DFT results

MS2 run on Pb2FeNbO6 [Fm-3m] (remark: not the ground state; doubtful) finished: ΔEf = -1.8 eV per atom
r²SCAN+rVV10 run on BaPb2(CO3)2F2 [R-3m] finished: specific heat at constant volume at 298 K = 0.329 J g⁻¹ K⁻¹
HSE run on DyMoB4 [Pbam] (remark: 4f levels left out) finished: calculated direct band gap = 0.60 eV
r²SCAN+U shifted to the HSE06 gap run on ZnNiSnO4 [Imma] finished: a-axis refractive index at 589 nm = 1.98, refractive index at 589 nm for light polarized along b = 2.02, refractive index along the c axis at 589 nm = 2.01
r²SCAN+rVV10 run on amorphous Ta20Te80 oxide (remark: a learned potential made the glass) finished: high-frequency dielectric constant ε∞ = 4.58, static dielectric constant = 24.0
r²SCAN run on Ca2BeN2 [I4/mmm] finished: energy above the convex hull = 0.0 meV atom⁻¹, cohesive energy = 4.65 eV per atom, theoretical density = 2.69 g/cm³
r²SCAN run on BaAcScZrO6 [P1] finished: energy above the convex hull of competing phases = 19 meV atom⁻¹
r²SCAN+rVV10 run on C13H8Br2INO [P-1] finished: energy offset between the first and second valence bands = 0.01 eV
HSE run on LiGe2VO6 [P21/c] finished: largest magnitude of the magnetisation integrated over one V-centred atomic sphere = 1.50 Bohr magnetons [lab value: ordered moment 1.14 μB (monoclinic pyroxene, antiferromagnetic, powder, for V, neutron scattering)]
r²SCAN+rVV10 run on Zr2S5 [R-3m] finished: magnetic moment = 0.0 Bohr magnetons per atom
r²SCAN run on Cu2GeTe2S [Imm2] finished: shortest Cu–S bond length = 2.26 angstrom, shortest Ge–S bond length = 2.43 angstrom, shortest Cu–Te bond length = 2.55 angstrom
r²SCAN+rVV10 run on C7H4N2O2 [P212121] finished: Bader volume averaged over C sites = 11.4 Å^3, Bader volume averaged over H sites = 5.7 Å^3, Bader volume averaged over O sites = 15.4 Å^3, Bader volume averaged over N sites = 11.9 Å^3
r²SCAN run on Ru2SeS3 [P21] finished: ν of the strongest IR band = 351 cm-1, band strength A of the most intense IR absorption = 320 km/mol, total IR intensity = 2083 km/mol, highest polar longitudinal optical phonon frequency = 413 cm-1
DD-RSH-CAM run on ordered Mg0.75Hg0.25Se [P-43m], mercury-site lithium (remark: further charges may be stable) finished: (1+/1−) level relative to the valence band maximum = 0.79 eV, (1+/1−) level's depth below the conduction band minimum = 2.25 eV
r²SCAN with HSE06 band edges run on gahnite (zinc aluminate), aluminum vacancy finished: emission linewidth at 300 K for electron capture by the -2 charge state = 0.70 eV
HSE06 + spin-orbit coupling run on AgCuIn2Te4 [I-42m], electron transport finished: maximum PF/τ at 300 K with a Seebeck coefficient of at least 100 μV/K in magnitude = 1.2 ×10¹⁰ W/(m K² s), maximum PF/τ at 600 K with a Seebeck coefficient of at least 100 μV/K in magnitude = 12 ×10¹⁰ W/(m K² s)
r²SCAN run on Hf4Ni3Rh [Pmm2] finished: bulk modulus = 165 GPa
r²SCAN+rVV10 run on YAuSe2 [Pmn21] finished: energy above the convex hull = 68 meV atom⁻¹, cohesive energy = 4.72 eV per atom, theoretical density = 7.39 g/cm³, energy of formation including the spin-orbit interaction = -1.316 eV per atom
GGA-PBEsol run on Ca3MgPAsI2 [Pm] finished: mean atomic volume = 28 A^3/atom
r²SCAN with HSE06 band edges run on ilmenite magnesium metastannate, oxygen-site nitrogen, in the growth that favours it most finished: ΔEf(q = +2) with the Fermi energy at the VBM = 0.20 eV, ΔEf(q = 0) with the Fermi energy at the VBM = 3.23 eV, ΔEf(q = -1) with the Fermi energy at the VBM = 6.07 eV
r²SCAN+rVV10 run on Tl3Dy3PaS8 [R-3m] finished: shortest Dy–S bond length = 2.74 angstrom, shortest Pa–S bond length = 2.74 angstrom, shortest Tl–S bond length = 3.22 angstrom
r²SCAN+U run on ScCrO4 [C2221] finished: depth of the opposite-spin VBM below the overall VBM = 2.11 eV, energy of the other spin channel's band edge above the conduction band minimum = 1.05 eV
r²SCAN + spin-orbit coupling run on β-indium(II) selenide, p-type carriers (remark: The undoped crystal's own electrons and holes change the coefficient by 10 μV/K or more up to 10¹⁸ per cm³ at 900 K, and the second set's often at heavier doping and lower temperature too. Those values hang on the gap, and on giving electrons and holes the same relaxation time. r2SCAN usually makes a gap too narrow. HSE06 gives these bands a gap of 1.18 eV) finished: S (900 K, doping 1e+18 cm⁻³) = 536 μV K⁻¹, S (900 K, doping 1e+19 cm⁻³) = 368 μV K⁻¹, S (900 K, doping 1e+20 cm⁻³) = 178 μV K⁻¹
r²SCAN run on ordered Hg0.25Zn0.75S [P-43m] finished: ε(0) = 11
r²SCAN+rVV10 with HSE06 band edges run on laurionite-type barium hydroxide iodide, oxygen-site nitrogen finished: zero-phonon line for hole capture in charge state -1 = 2.72 eV, relaxation energy E_rel (hole capture, initial charge -1) = 0.80 eV, ⟨ħω⟩ (h⁺ capture, initial q = -1) = 31 meV, Huang–Rhys factor (lower bound) for hole capture in the -1 charge state = 26.3, peak emission energy Eem for hole capture at charge -1 (if radiative) = 1.92 eV
r²SCAN run on Ho4NiGa12 [Im-3m] finished: bulk modulus = 88 GPa
HSE06 + spin-orbit coupling run on beta-Al2TiO5 [Cmcm], electrons finished: S (600 K, doping 1e+18 cm⁻³) = -736 μV K⁻¹, S (600 K, doping 1e+19 cm⁻³) = -538 μV K⁻¹, S (600 K, doping 1e+20 cm⁻³) = -344 μV K⁻¹, S (600 K, doping 1e+21 cm⁻³) = -176 μV K⁻¹
r²SCAN run on TiGeO4 [Cmmm] finished: ω_max = 844 cm-1, mean vibrational frequency = 417 cm-1, Debye temperature θD from the average phonon frequency = 801 K, max. phononic bandgap width = 0 cm-1, zero-point energy correction = 77.6 meV atom⁻¹, specific heat at constant volume at 298 K = 0.577 J g⁻¹ K⁻¹
r²SCAN run on Sc4Mg3In [I4/mmm] finished: unscreened Drude plasma frequency ħω_p = 2.44 eV, lowest plasmon excitation energy = 12.22 eV, plasmonic quality factor −ε1/ε2 at 633 nm = 0.14, absorptance averaged over the solar spectrum in the opaque limit = 44 %, visible transmittance T_vis at a film thickness of 10 nm = 27 %, width of the energy range where the principal components of Re ε differ in sign = 0.00 eV
r²SCAN+rVV10 run on La3NiGa10 [Pmmm] finished: magnetic moment = 0.0 Bohr magnetons per atom
r²SCAN run on Li4GeRuO6 [C2] finished: Ru local moment = 1.16 Bohr magnetons
r²SCAN run on AuCrSnSe3 [Cmcm] finished: Cr-site Vzz = 3.57 ×10²¹ V/m², electric field gradient asymmetry η at the chromium nucleus = 0.28, absolute value of the nuclear quadrupole coupling constant of chromium = 13.0 MHz, highest Cr NQR frequency = 6.57 MHz, Sn-site Vzz = 13.5 ×10²¹ V/m², electric field gradient asymmetry η at the tin nucleus = 0.84